Sr4P2O(001) [I4/mmm]/ZnO(10-10) [P63mc] heterojunction
functional: r2SCAN+rVV10 with HSE06 band edges
Ev(Sr4P2O) - Ev(ZnO): 2.28 eV
Ec(Sr4P2O) - Ec(ZnO): 1.66 eV

ZnBe2Te3 (Cc)
functional: optB86b-vdW
ΔEf: -0.4 eV per atom

Cs2RbMg3H9 (R-3m, rhombohedral), uniaxial strain ε = -1% along [11-20]
functional: HSE
calculated bandgap energy: 3.8 eV

Ba2SrGa2 (P-3m1, trigonal)
functional: r²SCAN
CIE 1976 lightness: 80
a*: -2
CIE b*: 3
C*ab: 4

BaSr3O4 (Cmmm, orthorhombic), free holes
functional: HSE06+SOC
absolute Seebeck coefficient S(T = 600 K) at doping level N = 1e+18 cm⁻³: 795 uV/K
absolute Seebeck coefficient S(T = 600 K) at doping level N = 1e+19 cm⁻³: 597 uV/K
absolute Seebeck coefficient S(T = 600 K) at doping level N = 1e+20 cm⁻³: 401 uV/K
absolute Seebeck coefficient S(T = 600 K) at doping level N = 1e+21 cm⁻³: 220 uV/K

BaSn2F6 (C2/c, monoclinic)
functional: r²SCAN
modulus of elasticity in shear: 12.8 GPa
Young's modulus of elasticity: 33.5 GPa
lateral contraction ratio ν: 0.31
volumetric mass density: 5.20 g/cc
B: 24.3 GPa
universal anisotropy index A^U: 2.8

zabuyelite (Li2CO3) (C2/c, monoclinic)
functional: r²SCAN
average volume per atom: 10 Å3/atom
experiment: volume 9.73 Å³/atom (diffraction)

CoRh4Al5 (P4/mmm, tetragonal)
functional: r²SCAN
Vzz(Co): -0.64 ×10²¹ V/m²
electric field gradient asymmetry η at the cobalt nucleus: 0.00
magnitude of the Co quadrupole coupling constant: 6.53 MHz
highest Co NQR frequency: 1.40 MHz

RbAgSnBi2 (P-3m1, trigonal)
functional: r²SCAN
volumetric mass density: 6.84 g/cc
signed distance to the hull of all other phases (positive above): 23 meV per atom
DOS at EF: 0.16 per eV per atom

(20-1)-oriented AgGeSeS2 surface (C2/m, monoclinic), terminated by Se over Ag
functional: r2SCAN+rVV10
surface energy: 0.2 J/m²

Y2NiZnSi2 (Pmm2, orthorhombic)
functional: r²SCAN
small-sphere absorption in water over the 400–700 nm range: 24 μm²/μm³
small-sphere absorption in water over the 700–1350 nm range: 5.4 μm²/μm³

CrV3O9 (C2/c)
functional: r2SCAN+U and HSE06
total (electronic + ionic) dielectric constant: 9

BaIn2Se4 (Fddd, orthorhombic), self-trapped hole polaron
functional: r2SCAN+rVV10
remark: no self-trapped carrier was found
polaron binding energy: 0.00 eV

CaRh2Zn2 (P4/mbm, tetragonal)
functional: r²SCAN
width of the hyperbolic region: 0.00 eV
average interband ε₂ between 800 and 2500 nm: 32

(101)-oriented CaAg4 surface (I4/m, tetragonal), terminated by half a layer of Ca over Ag
functional: r²SCAN
work function Φ: 2.8 eV

RuLiZn2 (Fm-3m, cubic)
functional: r²SCAN
remark: doubtful
mean carrier speed at the Fermi energy: 5.391 10⁵ m/s

YMg2CBi (P4/mmm, tetragonal)
functional: r²SCAN
ħω_p (intraband, unscreened): 2.09 eV
lowest principal unscreened plasma frequency: 1.60 eV
lowest bulk plasmon energy: 14.86 eV
fraction of incident sunlight absorbed by an opaque specimen: 55 %
T_vis of a 10 nm film: 21 %
width of the hyperbolic region: 0.00 eV

Al2CS (I-42d, tetragonal)
functional: r²SCAN
volumetric mass density: 2.67 g/cc
signed distance to the hull of all other phases (positive above): -23 meV per atom
E_coh: 5.16 eV per atom

YZrMo4 (F-43m, cubic)
functional: r²SCAN
K0: 170 GPa

TaSn2SSe5 (P3m1, trigonal), neutral S-on-Se antisite (site 2 of 5), 36-atom host supercell, chemical potentials taken from the elemental phases
functional: optB88-vdW
defect formation enthalpy ΔHf: -0.3 eV

(001)-oriented Ti6Mn5Si surface (Pmmn, orthorhombic), terminated by Mn over Ti2Si
functional: r²SCAN
work function Φ: 4.2 eV

Nb3Rh contact to diamond(110)
functional: r2SCAN with HSE06 band edges
remark: this method failed its lab check
Ec − EF at the interface: 4.32 eV
EF − Ev at the interface: 0.98 eV

Ba2TaSe2S2 (I4/mmm, tetragonal)
functional: HSE
maximum absolute local magnetic moment on Ta (atomic-sphere integration): 0.31 μ_B

TlNbO(P2O7) (P21/c, monoclinic)
functional: HSE
calculated smallest direct gap: 4.39 eV
calculated SOC-corrected band gap: 4.13 eV
calculated minimum direct band gap with spin-orbit coupling: 4.38 eV